Crystal & Symmetry & System & Theory & Result & observed \\
\hline
YTiSn & P4/nmm, no. 129 & - & GGA-PBEsol & isotropic shear modulus μ (Hill approximation) 37.28 GPa; VRH Young's modulus 97.35 GPa; elastic constant C11 110.9 GPa; elastic constant C12 84.73 GPa; elastic constant C13 50.20 GPa; elastic constant C33 160.0 GPa & - \\
NaCl-type SnSb & - & - & PET-OMat-S (machine-learned potential) & isotropic shear modulus μ (Hill approximation) 25.27 GPa; VRH Young's modulus 64.57 GPa; elastic constant C11 124.5 GPa; elastic constant C12 10.39 GPa; elastic constant C44 13.60 GPa; Poisson's ratio (Voigt–Reuss–Hill average) 0.278 & - \\
GaBP₂ & R3m, no. 160 & [0001]–[11̄00] shear strain: +1.8% & GGA-PBEsol & isotropic shear modulus μ (Hill approximation) 80.50 GPa; VRH Young's modulus 194.7 GPa; strain energy 1.144 meV atom⁻¹; shearing stress 1.297 GPa; Poisson's ratio (Voigt–Reuss–Hill average) 0.210 & - \\
VMoCSi & P3m1 & - & MACE-MPA-0 (machine-learned potential) & isotropic shear modulus μ (Hill approximation) 73.88 GPa; VRH Young's modulus 194.4 GPa; elastic constant C11 278.3 GPa; elastic constant C12 129.2 GPa; elastic constant C13 126.6 GPa; elastic constant C33 260.7 GPa & - \\
GeSSe & P3m1, no. 156 & -0.5% axial strain in the [0001] direction & PBE+D3(BJ) & isotropic shear modulus μ (Hill approximation) 22.04 GPa; VRH Young's modulus 55.93 GPa; elastic constant C11 125.2 GPa; elastic constant C12 43.07 GPa; elastic constant C13 18.79 GPa; elastic constant C33 34.03 GPa & - \\
Ge2SSe & Pmc21 & - & rVV10 & isotropic shear modulus μ (Hill approximation) 17.01 GPa; VRH Young's modulus 42.83 GPa; Poisson's ratio (Voigt–Reuss–Hill average) 0.259 & - \\
Ag₅CuIn₂ & Pmm2, no. 25 & - & PET-MAD-S 1.6 (machine-learned potential) & isotropic shear modulus μ (Hill approximation) 26.94 GPa; VRH Young's modulus 72.88 GPa; highest Gamma-point phonon wavenumber of the calculated cell 165.9 cm-1 & - \\
ordered CdTe₀.₇₅Se₀.₂₅ & Cm, no. 8 & - & PET-OMAD-S (machine-learned potential) & isotropic shear modulus μ (Hill approximation) 13.12 GPa; VRH Young's modulus 35.68 GPa; highest Gamma-point phonon wavenumber of the calculated cell 168.2 cm-1; energy of mixing ΔE_mix (reference states: CdSe and CdTe, both in space group P63mc) 11.55 meV atom⁻¹; Poisson's ratio (Voigt–Reuss–Hill average) 0.359; longitudinal acoustic velocity (polycrystalline average) 3.214 km/s & - \\
B1 ScN & - & - & GGA-PBE & isotropic shear modulus μ (Hill approximation) 155.8 GPa; VRH Young's modulus 370.8 GPa; elastic constant C11 387.5 GPa; elastic constant C12 104.9 GPa; elastic constant C44 166.4 GPa; highest Gamma-point phonon wavenumber of the calculated cell 528.2 cm-1 & - \\
defect chalcopyrite ZnGa2Se4 & I-4 & - & PET-OMAD-S (machine-learned potential) & isotropic shear modulus μ (Hill approximation) 26.93 GPa; VRH Young's modulus 66.19 GPa; elastic constant C11 60.40 GPa; elastic constant C12 27.40 GPa; elastic constant C13 30.60 GPa; elastic constant C33 70.04 GPa & - \\
hcp Os & - & - & PET-OMAD-S (machine-learned potential) & isotropic shear modulus μ (Hill approximation) 238.3 GPa; VRH Young's modulus 592.3 GPa; elastic constant C11 709.8 GPa; elastic constant C12 232.8 GPa; elastic constant C13 191.1 GPa; elastic constant C33 808.1 GPa & shear modulus 275.2 GPa (single crystal, Hill average of measured single-crystal constants), Young's modulus 620 GPa (hexagonal, 298 K), C11 749.5 GPa (single crystal, 300 K), C12 229.9 GPa (single crystal, 300 K), C13 217.8 GPa (single crystal, 300 K), C33 819.9 GPa (single crystal, 300 K) \\
rock-salt PbSe & - & - & GFN1-xTB (tight binding) & isotropic shear modulus μ (Hill approximation) 47.39 GPa; VRH Young's modulus 122.3 GPa; elastic constant C11 284.4 GPa; elastic constant C12 3.37 GPa; elastic constant C44 18.07 GPa; Poisson's ratio (Voigt–Reuss–Hill average) 0.290 & shear modulus 26.2 GPa (isotropic average of measured elastic constants), Young's modulus 65.2 GPa (rock salt, ultrasonic sound velocity), C11 124 GPa (300 K), C12 19 GPa (300 K), C44 15.9 GPa (rock salt, 298 K), Poisson's ratio 0.291 (isotropic average of measured elastic constants) \\